Compound & Symmetry & System & Theory & Result & measured \\
\hline
zircon-type VScO4 & I41/amd, #141 & zinc dopant on a vanadium site (Zn_V), site fraction 1/6 & DD-r²SCANH & calculated widest gap in the density of states around E_F 3.047 eV; calculated E_LUMO − E_HOMO 0.000 eV; total spin magnetic moment of the cell 1 μ_B; maximum local spin moment 0.209 μ_B & undoped VScO4 (I41/amd): optical gap = 3.49 eV (77 K, lowest band of the luminescence excitation spectrum) \\
orthorhombic MgSiO3 perovskite & - & lead dopant on a magnesium site (Pb_Mg), site fraction 1/8 & HSE & calculated widest gap in the density of states around E_F 5.053 eV; calculated E_LUMO − E_HOMO 5.053 eV & undoped MgSiO3 (enstatite, Pbca): band gap = 8.8 eV (300 K, normal-incidence specular reflectance) \\